Simulation summary

When Hf2CoAl3 [P63/mmc] is calculated with r²SCAN, the elastic constant (C11) is 271 GPa, the elastic constant (C12) is 72.6 GPa, the elastic constant (C13) is 67.3 GPa, the elastic constant (C33) is 280 GPa and the elastic constant (C44) is 112 GPa. We ran HSE on MnMgO2 [Pmmn] and found that its computed least direct gap is 3.97 eV. When Cr2PdO6 [Pnnm] is calculated with r2SCAN+U, the bulk modulus is 169 GPa. When CaSrNa2Sb2 [P-4m2] (SL with (m, n) = (2, 2)) is calculated with GW (G₀W₀@r2SCAN), the computed band gap is 2.55 eV. Measurements on CoCu2O3 (Pmmn) find a band gap of 1.34 eV (nanostructure, diffuse reflectance). We ran LDA on CoCu2O3 [Pmmn] and found that its computed band gap is 0.00 eV. When GaRh3Mn2 [Cmmm] is calculated with r²SCAN, the states at the Fermi level is 0.37 per eV per atom. When Cu3TeS3F [R3m] is calculated with r²SCAN, the refractive indices for light polarised (across c) is 3.308 and the refractive indices for light polarised (along c) is 2.643. We ran r²SCAN on AlRbCs2H6 [Fm-3m] and found that its energy above hull is 0.0 meV/atom, its cohesive energy is 2.30 eV/atom and its density is 3.51 g/cm³. We ran r²SCAN on InMg2SbN4 [Pmn21] (300 K) and found that its lattice thermal conductivity is 49 W/(m K), its isotopically pure lattice thermal conductivity is 50 W/(m K), its lattice thermal conductivity in 100 nm grains is 15 W/(m K), its lattice thermal diffusivity is 22 mm²/s, its isochoric heat capacity is 2.18 MJ/(m³ K) and its heat capacity weighted anharmonic linewidth percent of frequency is 0.42. When CrPd2O6 [P-1] is calculated with r2SCAN+rVV10, the layer electron affinity is 7.51 eV, the layer net moment is 2 μB per formula unit, the layer thickness between outermost nuclei is 1.99 Å, the layer spacing in the crystal is 4.31 Å and the shortest contact between layers is 2.88 Å. We ran r²SCAN on amorphous Mo-Y-Ti (24 at.% Y and 16 at.% Ti, balance Mo) (remark: a learned potential made the glass) and found that its Kubo-Greenwood resistivity at 300 K is 150 μΩ cm. When CoS2 [Pnnm] is calculated with r²SCAN, the shear modulus is 61 GPa. When VAl4O7 [Cmcm] (600 K) is calculated with r2SCAN+U, the lattice thermal conductivity is 8.0 W/(m K), the isotopically pure lattice thermal conductivity is 8.0 W/(m K), the lattice thermal conductivity in 100 nm grains is 5.9 W/(m K), the lattice thermal diffusivity is 2.5 mm²/s, the isochoric heat capacity is 3.19 MJ/(m³ K) and the heat capacity weighted anharmonic linewidth percent of frequency is 1.7. We ran r²SCAN on TiMnCo2Ir2Al2 [P-4m2] and found that its nearest neighbours (Co–Al) is 2.56 Å, its nearest neighbours (Mn–Co) is 2.56 Å, its nearest neighbours (Ir–Al) is 2.57 Å, its nearest neighbours (Mn–Ir) is 2.57 Å and its nearest neighbours (Ti–Ir) is 2.57 Å. We ran r²SCAN on AgCuZr2 [Pmma] and found that its permittivity at 633 nm (ε1) is 6.0 and its permittivity at 633 nm (ε2) is 27. When a (30-1)-oriented Sn2Zn2SbAs3 surface [C2] is calculated with r2SCAN+rVV10, the surface energy is 0.77 J/m2. When a (10-10)-oriented ZnNi2Co surface [R-3m] (5.8 Å thick) is calculated with r2SCAN+rVV10, the net magnetic moment is 0.76 μB/atom. We ran r2SCAN+rVV10 on UCuCsSe3 [Cmcm] (remark: without LO-TO splitting) and found that its highest zone-center phonon frequency is 204 cm-1. When Au2Ni4MnMgN2 [I4/mmm] (biaxially strained by -3% in the (100) plane) is calculated with HSE (remark: not the ground state), the computed band gap is 0.00 eV. We ran r2SCAN+rVV10 on MoWTeSe3 [P-6m2] (600 K) and found that its cubic forces at classical thermal displacements percent of harmonic is 18, its four phonon percent of heat carrying phonons scattering is 4 and its tunnelling percent of conductivity is 0.00. We ran r²SCAN on ZrCaO3 [Pbam] and found that its field gradient Vzz (Zr) is -3.68 ×10²¹ V/m², its field gradient's asymmetry (Zr) is 0.35, its quadrupole coupling size (Zr) is 15.7 MHz and its highest NQR line (Zr) is 4.59 MHz. When GaSrF6 [Fm-3m] is calculated with r²SCAN, the permittivity at 633 nm (ε1) is 1.5 and the permittivity at 633 nm (ε2) is 0.01. When C16H8Cl2Cu2N4O2 [P-1] is calculated with r2SCAN+rVV10, the hole mass (at 4° from a) is 4.3 m_e and the hole mass (at 3° from c) is 22 m_e. When Ti6RhAu [Pm-3] is calculated with r²SCAN, the states at the Fermi level is 0.81 per eV per atom. We ran r²SCAN on Cr8Mn3CuSe16 [R3m] and found that its elastic constant (C11) is 114 GPa, its elastic constant (C12) is 58.0 GPa, its elastic constant (C13) is 55.1 GPa, its elastic constant (C33) is 116 GPa, its elastic constant (C44) is 25.2 GPa and its elastic constant (C14) is -3.6 GPa. When the (11-20) surface of Mg3Pd [P63/mmc] (4.6 Å film) is calculated with GGA-PBEsol (remark: doubtful), the density of states within about 0.2 eV of the Fermi level is 0.449 states/eV per atom. We ran r²SCAN on AuSc2 [P-62m] and found that its electrons per atom (filled shells, Sc 3d) is 1.9, its band centre from the Fermi level (filled shells, Sc 3d) is -1.70 eV, its electrons per atom (filled shells, Au 5d) is 9.5 and its band centre from the Fermi level (filled shells, Au 5d) is -5.45 eV. When the point defect H_i in M'-type TaYO4 is calculated with r2SCAN with HSE06 band edges, the transition level above valence band (+1/-1) is 4.07 eV and the transition level below conduction band (+1/-1) is 1.60 eV. When Li2Mn3PuS6 [C2/m] is calculated with r²SCAN, the energy above hull is 3 meV/atom, the cohesive energy is 4.22 eV/atom, the density is 4.68 g/cm³ and the formation energy with spin-orbit coupling is -1.405 eV/atom. When interstitial Ga in SrGa2O4 [P21/c] is calculated with r2SCAN with HSE06 band edges (remark: further charges may be stable), the zero phonon line (hole capture at charge +1) is 2.45 eV, the relaxation energy (hole capture at charge +1) is 1.39 eV, the mean phonon energy (hole capture at charge +1) is 48 meV, the classical barrier to nonradiative capture (hole capture at charge +1) is 0.20 eV, the emission peak if radiative (hole capture at charge +1) is 1.06 eV and the emission width at 300 K (hole capture at charge +1) is 0.71 eV. We ran r²SCAN on Fe3TaTi2 [P4/mmm] and found that its mean interband ε2 from 800 to 2500 nm is 33. When Ga3CuLa [I4mm] is calculated with r²SCAN, the percent change of axes for 1 percent of volume (a) is 0.36 and the percent change of axes for 1 percent of volume (c) is 0.29.